With r2SCAN meta-GGA, we obtain for AlCoRuW (#47) a compression modulus of 245 GPa.
Calculations on IrCo2V (#123) with r2SCAN meta-GGA yield an average partial charge on vanadium by Bader partitioning of 1.22 e, an average partial charge on cobalt by Bader partitioning of -0.05 e and an average partial charge on iridium by Bader partitioning of -1.12 e.
With DFT-LDA, we obtain for In3AlN2As2 (C2) an enthalpy of formation of -0.32 eV/atom.
With r2SCAN meta-GGA, we obtain for the (10-10) surface of ZrRhSn (P-62c) (ending in Zr over Zr and 2 Rh) an electron work function of 3.91 eV.
Calculations on Ba3(BO3)As (P63/mmc) (at 300 K) with r2SCAN meta-GGA yield a third- to second-order force ratio F3/F2 in percent at classical thermal displacements of 15, a four-phonon share of heat-carrying phonon scattering in per cent of 11 and a percentage of lattice thermal conductivity from wave-like tunnelling of 8.
Calculations on hcp Rh (#194) (under 12 GPa) with r2SCAN+rVV10 yield a V/N of 13.1 Å³ per atom. In the lab, Rh (Fm-3m) at ambient pressure shows a volume of 13.75 Å³/atom (diffraction).
Calculations on the (20-1) surface of SnGa4O8 (#12) (O-terminated, with Ga beneath) with r2SCAN meta-GGA yield an E_surf of 0.83 J m⁻².
With r2SCAN meta-GGA, we obtain for GaMg4Ca5 (#123) a volume-normalised absorption cross-section of a small spherical particle in water over 400–700 nm of 33 μm²/μm³ and a volume-normalised absorption cross-section of a small spherical particle in water over 700–1350 nm of 6.9 μm²/μm³.